IrVO5 (C2/c); DFT (r2SCAN); states at Fermi level with spin-orbit coupling: 0.15 per eV per atom; cohesive energy with spin-orbit coupling: 5.21 eV/atom
ZrNbAlC (P6_3mc); DFT (r2SCAN); states at the Fermi level per eV per atom of its element (Zr 4d): 0.51; states at the Fermi level per eV per atom of its element (Nb 4d): 0.51; states at the Fermi level per eV per atom of its element (Al 3p): 0.14; states at the Fermi level per eV per atom of its element (C 2p): 0.043
Y2AgIn (P4/mmm); DFT (r2SCAN); shear modulus: 31.1 GPa; Young's modulus: 80.7 GPa; Poisson ratio: 0.30; density: 6.54 g/cm³; hydrostatic bulk modulus: 67.2 GPa; universal anisotropy index: 0.98
CaLa2Ru6P6 (Immm); DFT (r2SCAN); wavelength (dip in reflectance): 530 nm; reflectance (dip in reflectance): 42 %
Ra2UTiO6 (I4/mmm); hybrid DFT (HSE06); sizes of the largest moments within atomic spheres (U): 0.88 μB; sizes of the largest moments within atomic spheres (Ti): 0.68 μB
chalcopyrite beryllium silicon nitride (I-42d), +2% biaxial strain in the (110) plane; DFT-PBEsol; volume: 8.6 Å³/atom [experiment: unstrained BeSiN2 (Pna21): volume 8.36 Å³/atom (diffraction)]
Cs2KMoF6 (Fm-3m); HSEsol; volume: 19.0 Å³/atom
Sc2Ir3Si (P6_3/mmc); DFT (r2SCAN); unscreened plasma energy of free electrons: 3.29 eV; least unscreened plasma energy over polarisations: 2.52 eV; lowest plasmon: 19.26 eV; sunlight absorbed by an opaque piece: 42 %; daylight through a 10 nm film: 22 %; width of hyperbolic range: 0.00 eV
AuBO3 (P2_1/c); r²SCAN+rVV10; elastic constant (C44): 115 GPa; elastic constant (C55): 36.3 GPa; elastic constant (C66): 29.5 GPa; elastic constant (C15): -12.1 GPa; elastic constant (C25): -44.8 GPa; elastic constant (C35): -59.6 GPa
hexagonal TaB2(10-11) deposited on TiSi2(010) [Fddd]; r²SCAN+rVV10; work of separation: 2.71 J/m²; shortest distance across: 2.06 Å; contact potential: 0.15 eV
Ca2AgCu4As3 (P-4m2); hybrid DFT (HSE06); density of states within about 0.4 eV of the Fermi level: 0.212 states/eV per atom
Y2MgRu5B2 (P4/mbm); DFT (r2SCAN); mean Bader basin volume (Y): 13.1 Å³; mean Bader basin volume (Mg): 5.4 Å³; mean Bader basin volume (Ru): 19.4 Å³; mean Bader basin volume (B): 8.2 Å³